Calculated properties

With DFT-r2SCAN, we obtain for berlinite (AlPO4) (space group P3121) a S_vib(50 K) of 7.2 J/(mol K), a S_vib(100 K) of 24.0 J/(mol K), a S_vib(200 K) of 58.2 J/(mol K), a S_vib(298 K) of 89.4 J/(mol K), a S_vib(600 K) of 165.6 J/(mol K) and a S_vib(1000 K) of 233.4 J/(mol K). Experimentally, it has a standard entropy of 90.78 J/(mol K) (298.15 K, low-temperature calorimetry).

Calculations on rocksalt CdS (space group Fm-3m) with DFT-r2SCAN yield a S_vib(50 K) of 10.4 J/(mol K), a S_vib(100 K) of 29.4 J/(mol K), a S_vib(200 K) of 57.8 J/(mol K), a S_vib(298 K) of 76.4 J/(mol K), a S_vib(600 K) of 110.4 J/(mol K) and a S_vib(1000 K) of 135.6 J/(mol K). When CdS (wurtzite, P63mc) is measured, the standard entropy is 71 J/(mol K) (298 K).